First-principles data

Within DFT (r2SCAN), HfCu4Zn5 [P4/mmm] is found to have a wavelength at the reflectance minimum of 420 nm and a reflectance R(λ_dip) of 41 %.

Within DFT (r2SCAN), CrGe3 [Pmma] is found to have a formation energy per atom of 0.1 eV per atom.

Within r²SCAN+rVV10, BiTeSe [C2/m] (temperature: 300 K) is found to have a median speed of the phonons responsible for heat conduction along the easiest heat-flow direction of 1.2 km/s and a median lifetime of heat-carrying phonons along the direction of highest thermal conductivity of 14 ps.

Li4Sc3NpSe8 [R-3m] was studied in DFT (r2SCAN), where its Sc-site Vzz equals 0.48 ×10²¹ V/m², its asymmetry parameter of the electric field gradient at Sc equals 0.98, its absolute value of the nuclear quadrupole coupling constant of scandium equals 2.54 MHz and its highest NQR transition frequency for Sc equals 0.487 MHz.

TiTa2MoO6 [R3] was studied in DFT (LDA) (remark: doubtful: it includes the strain energy of another functional's geometry), where its formation energy per atom equals -2.6 eV per atom.

Ra3Pa2O7 [I4/mmm] was studied in DFT (r2SCAN), where its net magnetic moment μ equals 0.0 Bohr magnetons per atom.

Ag2SnF6 [P42/mnm] was studied in r²SCAN shifted to the HSE06 gap, where its static refractive index n(0) equals 1.54, its ε_inf equals 2.37, its RI at 589 nm equals 1.56, its long-wavelength Δn equals 0.008, its refractive-index anisotropy at 589 nm equals 0.006 and its νd equals 39.

Within r²SCAN's bands fitted to HSE06's (with spin-orbit coupling), PbSnGe2Te4 [R3m] (temperature: 600, bands: hse06, carriers: holes, doping: 19) is found to have an Eg of the adopted band structure in HSE06 with spin-orbit interaction of 0.45 eV.

Within HSE06 + spin-orbit coupling, YMgTl [P-62m] is found to have a ni at room temperature of 1.6e+20 cm^-3, a ni at 600 K of 2e+20 cm^-3 and a ni at 900 K of 2.7e+20 cm^-3.

Within MACE-MPA-0 (machine-learned potential), Ir2Al2Ge [P-3m1] is found to have a lowest zone-center optical phonon frequency (negative if imaginary) of 96.62 cm-1.

Within r²SCAN+U, LiCr(PO4)F [P-1] is found to have a Li-site Vzz of 0.116 ×10²¹ V/m², an asymmetry parameter of the electric field gradient at Li of 0.84, an absolute value of the nuclear quadrupole coupling constant of lithium of 0.112 MHz, a highest NQR transition frequency for Li of 0.062 MHz, a P-site Vzz of -1.38 ×10²¹ V/m² and an asymmetry parameter of the electric field gradient at P of 0.44.

A (11-20) film of CoNiCu3 (about 7 Å thick, with Ru for the outermost Co) was studied in DFT-PBEsol, where its net magnetic moment μ equals 0.3 Bohr magnetons per atom.

Within DFT (r2SCAN), the 119Sn Mössbauer spectrum of Mg2Pd4InSn [R-3m] is found to have a Sn Mössbauer isomer shift with respect to CaSnO3 or SnO2 of 1.39 mm/s, a Sn Mössbauer ΔEQ of 0.08 mm/s, a Sn-site Vzz of -0.94 ×10²¹ V/m² and an asymmetry parameter of the electric field gradient at Sn of 0.00.

CaTiAs2O8 [C2/m] (constrained to the CaTiP2O8 lattice) was studied in DFT (r2SCAN) (remark: doubtful), where its electron effective mass equals 1.60 m0.

Within r²SCAN+rVV10, MgSnGe2Cl8 [P-1] is found to have a dNN(Ge–Cl) of 2.36 Å, a dNN(Mg–Cl) of 2.46 Å and a dNN(Sn–Cl) of 2.80 Å.

TcAl [Cmmm] (without spin polarization) was studied in DFT (r2SCAN), where its volumetric mass density equals 7.32 g/cm³, its energy of cohesion equals 5.26 eV per atom and its DOS at EF equals 0.83 per eV per atom.

LiScPtSi [F-43m] was studied in DFT (r2SCAN), where its splitting of the top two valence bands equals 0.46 eV.

Na2YBiTe3Se [Pm] (-2% biaxial strain in the (010) plane) was studied in hybrid DFT (HSE06), where its calculated lowest direct bandgap equals 2.233 eV.

CsAg2InBr6 [R3] was studied in r²SCAN+rVV10, where its mean Cs Bader volume equals 38.0 Å^3, its mean Ag Bader volume equals 21.1 Å^3, its mean In Bader volume equals 15.8 Å^3 and its mean Br Bader volume equals 35.2 Å^3.

The (331) surface of cubic KSF [Fm-3m] (terminated by 2 F, with KF beneath) was studied in DFT (r2SCAN), where its surface energy per unit area equals 0.2 J m-2.

An oxygen interstitial in non-crystalline O0.6Sr0.2Ti0.2 (site-averaged) was studied in DFT (r2SCAN) (remark: the same calculation in HSE06 failed its lab check; a learned potential made the glass), where its donor level (0/+) above Ev equals 0.52 eV, its acceptor level (−/0) above Ev equals 1.50 eV, its double acceptor level (2−/−) above Ev equals 0.87 eV and its transition level (2−/0) above Ev equals 1.19 eV.

Within hybrid DFT (HSE06), K2MoOCl5 (potassium pentachlorooxomolybdate(V)) [Pnma] is found to have a largest absolute integrated magnetization in any Mo atomic sphere of 0.40 μ_B.

Sr2PdPt3Al4 [P-4m2] was studied in DFT (r2SCAN), where its plasma frequency along the a axis equals 5.1 eV and its c-axis plasma frequency equals 3.4 eV.

Within DFT-PBEsol, Cu3SbSe4 [I-42m] is found to have a cell volume per atom of 22 Å^3/atom. In the lab, it shows a volume of 22.59 Å³/atom (diffraction).